PBEsol run on VW in Pm3̄m, No. 221 finished: compression modulus = 265 GPa
r2SCAN+U run on CaMnSi2O6 in C2/c finished: compression modulus = 106 GPa [experiment: bulk modulus 97.3 GPa (single crystal, high-pressure single-crystal X-ray diffraction)]